TASK gives ErCuAl in P-62m, no. 189 an average DOS within approximately ±0.2 eV of the Fermi level of 1.173 states/eV per atom, a spin polarization P close to the Fermi level of -61.03 % and a max. atomic spin moment ms of 2.829 Bohr magnetons. In experiments on ErCuAl (P-62m), the ordered moment is 6.7 μB (for Er, neutron diffraction).

rSCAN predicts that NiPtAl2 in Fm-3m, no. 225 (lattice fixed to that of NiCuAl2) has an average DOS within approximately ±0.2 eV of the Fermi level of 0.348 states/eV per atom, a Fermi-surface average of vF of 8.598 10⁵ m/s and a max. atomic spin moment ms of 0.000 Bohr magnetons.